r2SCAN+U gives cryolite-type sodium hexafluorochromate(III) (remark: the magnetic order is undecided) a largest local moment of 2.41 Bohr magnetons, a Js of 0.29 T and a ferromagnetic stabilization energy relative to the lowest competing magnetic order of 0.0 meV per magnetic atom.
r2SCAN+rVV10 predicts that monoclinic Ca2BF7 (C2/m, No. 12) has a density ρ of 2.71 g/cc and an E_coh of 5.46 eV atom⁻¹.
DFT-r2SCAN predicts that tetragonal Ba-Al compound BaAl2 (P4/nmm, No. 129) has a net magnetization of 0.00 μ_B/atom.
DFT-PBEsol predicts that tetragonal Ti-Ta-Ru compound TiTaRu2 (P4/mmm, No. 123) has a compression modulus of 252 GPa.
r2SCAN with independent particles and HSE06's gap predicts that rhombohedral ZrHfO2Se2 (R3m, No. 160) has an IPA optical dielectric constant of 6.82, a variation of the optical absorption onset with polarisation of 0.02 eV, a photovoltaic efficiency limit for an absorber thickness of 500 nm of 10.6 % and an abs. coeff. (589 nm) of 0.00 per μm.
DFT-r2SCAN gives spinel ZnGa2O4 (Fd-3m) an average volume per atom of 10.3 Å^3/atom.
r2SCAN+rVV10 gives TeS2 (C2) a formation energy with respect to competing phases of 39 meV per atom.
PET-MAD-S 1.6 (machine-learned potential) predicts that ScInN2 (P-4m2) has a lowest zone-center optical phonon frequency (negative if imaginary) of 166.6 cm-1.
DFT-HSE06 predicts that Rb2HgF4 (I4/mmm) has a calculated direct band gap of 5.21 eV, a density ρ of 5.04 g/cc and a formation energy with respect to competing phases of 6 meV per atom.
DFT (LDA) predicts that AgBr2 (C2/m) has an average volume per atom of 25.3 Å^3/atom.
r2SCAN+rVV10 with independent particles and HSE06's gap, at long wavelengths gives NaBeAs (P63/mmc) a long-wavelength birefringence in the independent-particle approximation of 0.292 and an index of refraction n(λ → ∞) at the independent-particle level of 2.68.
DFT-PBE predicts that monoclinic cesium potassium manganese sulfide (Cs4KMnS4) (C2/c, No. 15) has a largest local moment of 3.27 Bohr magnetons, a Js of 0.00 T and a ferromagnetic stabilization energy relative to the lowest competing magnetic order of -5 meV per magnetic atom.
DFT-HSE06 gives InGaN2 (R3m) (-0.5% uniaxial strain along [0001]) a calculated direct band gap of 1.328 eV. In experiments on In0.5Ga0.5N (alloy, wurtzite, P63mc), the band gap is 1.75 eV (film, 295 K, optical absorption).
HSE06@PBE predicts that a sheet of Mo2Te3S (Cm) (2 layers) has a calculated energy band gap of 1.15 eV.
PBE+D3(BJ) predicts that a two-dimensional crystal of monoclinic zirconium tantalum selenide (Zr3TaSe8) (P2/m, No. 10) (1 layer) has a cleavage energy of 0.50 J m⁻².
DFT-PBE predicts that Cs3ScBr4Cl2 (C2/c) has a net magnetization of 0.00 μ_B/atom.